First-principles data

With hybrid DFT (HSE06), we obtain for Ti3PO2 (space group P-3m1) a magnitude of the largest Ti magnetic moment within atomic spheres of 1.05 μB.

With DFT (r2SCAN), we obtain for Mg2Co3Sn (space group No. 166) a ħω_p (intraband, unscreened) of 4.26 eV, a lowest bulk plasmon energy of 15.35 eV, a −Re(ε)/Im(ε) at a wavelength of 633 nm of 0.17, a solar absorptivity of the opaque material of 40 %, a visible transmittance T_vis at a film thickness of 10 nm of 25 % and an energy width ΔE of the hyperbolic window of 0.00 eV.

Calculations on Hf3Zr3FeSn2 (space group P-62m) with DFT (r2SCAN) yield a heat of formation of -0.38 eV atom⁻¹.

As measured, CuScO2 (R-3m) has an optical gap of 3.88 eV (3-layer polytype, powder, UV-vis absorption spectra). With r2SCANh, we obtain for delafossite copper scandium oxide (space group No. 166) a calculated lowest direct bandgap of 3.29 eV, a ρ_calc of 4.60 g/cm^3 and an energy relative to the most stable decomposition products of 0 meV atom⁻¹.

With DFT (r2SCAN), we obtain for Zr2Ag on top of SiGe(100) a γ_int of -0.78 J/m².

With DFT-PBEsol, we obtain for Al3P2As (space group P3m1) (at 2 GPa) a lowest optical phonon frequency at Γ (imaginary shown as negative) of 72.32 cm⁻¹, a mean κ_lat (T = 300 K) of 45.81 W/(m K), a κL perpendicular to c at 300 K of 51.43 W/(m K), a lattice thermal conductivity κL along c at 300 K of 34.58 W/(m K) and an orientation-averaged phonon thermal conductivity at 300 K for isotopically pure material of 45.81 W/(m K).

With r2SCAN+rVV10 with HSE06 band edges, we obtain for a C vacancy defect (VC) in C14H6K2O18Tb2 (space group No. 2) (atomic position 2i: 0.47, 0.66, 0.96) (remark: further charges may be stable; 4f levels left out) a (+/0) charge transition level above the VBM of 0.99 eV and a (+/0) charge transition level below the CBM of 3.54 eV.

Calculations on ThNiPH (space group No. 129) with DFT (r2SCAN) yield a real permittivity ε′ at 633 nm of -2.8 and an absorptive part ε2 of the complex permittivity for 633 nm light of 26.

With DFT (r2SCAN), we obtain for Ba4Zr3O10 (space group No. 139) a pressure derivative of the highest mode frequency of 7.4 cm-1/GPa, a −∂ln ν/∂ln V for the topmost phonon mode of 1.46, a minimum mode Grüneisen parameter γ_min (ω ≥ 50 cm-1) of -0.56 and a bulk modulus of 138 GPa.

Calculations on MnRhPtGa (space group No. 47) with DFT (r2SCAN) yield a magnetization M of 0.00 Bohr magnetons per atom.

With r2SCAN+rVV10, we obtain for Y8ZnTe4Se3 (space group No. 166) a shear modulus of 38.8 GPa, a Young's modulus E of 98.0 GPa, a transverse contraction ratio of 0.26, a ρ_calc of 5.95 g/cm^3, a modulus of hydrostatic compression of 68.6 GPa and a universal anisotropy factor AU of 1.4.

Calculations on holes in cubic double perovskite Sr2MgTeO6 (space group Fm-3m) with HSE06 + spin-orbit coupling yield a thermopower at 300 K for a doping level of 1e+18 cm⁻³ of 713 μV/K, a thermopower at 300 K for a doping level of 1e+19 cm⁻³ of 515 μV/K, a thermopower at 300 K for a doping level of 1e+20 cm⁻³ of 320 μV/K and a thermopower at 300 K for a doping level of 1e+21 cm⁻³ of 144 μV/K.